Calculated properties

We ran EV93 on β-MgMoO₄ and found that its strong-absorption edge at α = 10 × 10⁴ cm⁻¹ is 4.120 eV, its reflectance at 589 nm is 13.18 %, its n(589 nm) is 2.140, its optical extinction coefficient at a wavelength of 589 nm is 0.000, its n(193 nm) is 2.010 and its optical extinction coefficient at a wavelength of 193 nm is 0.768. When it is measured, the refractive index is 1.84 (powder, at 589 nm, greatest principal value, grain immersion in white light).

When C₉H₆Br₂Cl₂N₄O₂ [P1̄] is calculated with r2SCAN+rVV10, the E above hull is 217 meV atom⁻¹, the cohesive energy per atom is 4.77 eV/atom and the mass density is 2.32 g/cm3.

When CrAs [P63/mmc] is calculated with r²SCAN, the imaginary dielectric function ε_2 (interband only) at 0.5 eV is 22, the imaginary dielectric function ε_2 (interband only) at 0.75 eV is 33, the imaginary dielectric function ε_2 (interband only) at 1 eV is 19, the imaginary dielectric function ε_2 (interband only) at 1.25 eV is 14, the imaginary dielectric function ε_2 (interband only) at 1.5 eV is 11 and the imaginary dielectric function ε_2 (interband only) at 2 eV is 12.

When ZrMnSi [Pnma] is calculated with PBEsol, the K_0 is 160 GPa.

When SrAu₂ZnIn [I4̄m2] is calculated with r²SCAN, the mean Sr Bader volume is 19.5 Å3, the mean Au Bader volume is 28.8 Å3, the mean Zn Bader volume is 17.1 Å3 and the mean In Bader volume is 21.4 Å3.

When Mg₂ZnO₃ [I4/mmm] (at 4 GPa) is calculated with PBEsol, the softest optical mode frequency at q = 0 (negative if unstable) is 163.7 cm^-1, the mean phonon thermal conductivity κ_ph at a temperature of 300 K is 22.86 W/(m·K), the basal-plane (⊥ c) lattice thermal conductivity at room temperature is 26.03 W/(m·K) and the average lattice thermal conductivity of the isotopically pure crystal at room temperature is 23.74 W/(m·K).

When a vacant La site in La₃GaO₆ [Cmc2₁] (8b (0.19, 0.39, 0.04)) is calculated with HSE06, the acceptor level (0/-) above E_v is 1.66 eV, the acceptor level (0/-) below E_c is 3.83 eV, the transition level (-/3-) above E_v is 1.79 eV and the transition level (-/3-) below E_c is 3.69 eV.

We ran optB86b-vdW on α-Bi₂Te₃ and found that its calculated bandgap energy is 0.31 eV. As measured, it has a band gap of 0.14 eV (298 K, indirect).

When P substituting for Si at the Si(111)/SiO₂ interface (abrupt model) (1.95×10¹⁴/cm²) is calculated with r²SCAN (remark: energies inside the oxide are probably several eV too high; an idealized interface; this method failed its lab check), the energy of the substitutional solute deep inside the Si region, relative to the primary interface site is 0.28 eV, the energy change on moving the solute from the main interface site to a substitutional site in the 6th Si atomic layer is 0.28 eV, the E_rel (substitutional, Si atomic layer 3, main interface site = 0) is 0.26 eV, the site energy when replacing a host atom in the second silicon atomic layer, with the main interface site taken as zero is 0.00 eV, the E(Si site, 1st atomic layer of Si) − E(main interface site) is 1.35 eV and the energy for Si-site substitution in the SiO₂ interior with respect to the main interfacial site is 5.04 eV.

When AgGaS₂ [Pna2₁] (at T = 300 K) is calculated with r²SCAN, the cubic-to-harmonic force ratio in percent at classical thermal displacements is 22, the Γ_4ph as a percentage of Γ_total for heat-carrying phonons is 22 and the coherence contribution to lattice thermal conductivity in percent is 12.

We ran r²SCAN on a neutral vacant O site (site 3 of 4) in BaLaNiBiO₆ [Cm] (supercell of 30 atoms) and found that its maximum host-atom displacement is 0.456 Å.

We ran r2SCAN+rVV10 on CuInI2Br2 [P1] and found that its valence-band separation E_v1 − E_v2 is 0.01 eV.

We ran r2SCAN+rVV10 on Sr₅OS₄ [I4] and found that its in-plane (ab) hole effective mass is 0.79 m0 and its effective mass of holes in the c direction is 2.6 m0.

When Cs₂NiF₅ [P4/mmm] is calculated with HSE06, the maximum magnitude of the atomic-sphere moment μ(Ni) is 0.86 Bohr magnetons.

We ran r²SCAN on Be₂GeSiAs₄ [P1] and found that its mean atomic volume is 19.4 A^3/atom.

When a freestanding sheet of TaMoReS₆ [Cm] (2-layer-thick film) is calculated with HSE06+D3, the cleaving energy is 0.36 J/m^2.

When Zr₄MnBi [Pnma] is calculated with r²SCAN, the principal component of the electric field gradient at the manganese site is -3.72 ×10²¹ V/m², the EFG asymmetry (Mn) is 0.63, the modulus of the manganese nuclear quadrupole coupling e²Qq/h is 29.7 MHz, the position of the highest-frequency peak in the manganese NQR spectrum is 8.35 MHz, the principal component of the electric field gradient at the bismuth site is -9.69 ×10²¹ V/m² and the EFG asymmetry (Bi) is 0.41.

When Cl substituting for S in CuBSSe [Cc] (1 in 10) is calculated with r²SCAN, the lattice parameter along the a axis is 7.332 Å, the b-axis lattice constant is 7.277 Å, the c-axis length is 5.932 Å, the mean dopant–neighbour distance over the 2 closest atoms is 2.161 Å and the relative change in volume per atom is 1.484 %.

When the TiO2-terminated SrTiO₃(001) (cubic perovskite structure)–In(101) interface is calculated with r2SCAN+rVV10 with HSE06 band edges, the barrier height Φ_Bn is 0.13 eV.

When Pa₂Np₂S₇ [Cm] is calculated with r²SCAN, the E above hull is 22 meV atom⁻¹, the cohesive energy per atom is 5.86 eV/atom, the mass density is 7.93 g/cm3 and the formation energy with SOC is -2.000 eV/atom.

When Na₃YO₃ [Pm3̄m] (cell parameters taken from Na₃LaO₃) is calculated with rSCAN, the calculated lowest direct band-gap energy E_dir is 2.003 eV.

When Sr₃Ga₄Al₂ [C2/m] is calculated with r²SCAN, the mean net atomic charge of Sr from Bader analysis is 1.32 e, the mean net atomic charge of Ga from Bader analysis is -1.26 e and the mean net atomic charge of Al from Bader analysis is 0.53 e.

When Rb2CuAgH4 [Fddd] is calculated with r2SCAN + SOC, the r2SCAN gap with SOC is 1.90 eV.

We ran r²SCAN on Ag₂ZnSiSTe₃ [Cm] and found that its average electron effective mass is 0.13 m0.